Calculated properties

## CaLaMgPN4 [I-4]
an estimate of Ce³⁺'s light (PBEsol ΔSCF and a learned potential's force constants, scaled to measurement) results
estimated Eem (Ce³⁺, 5d→4f): 2.16 eV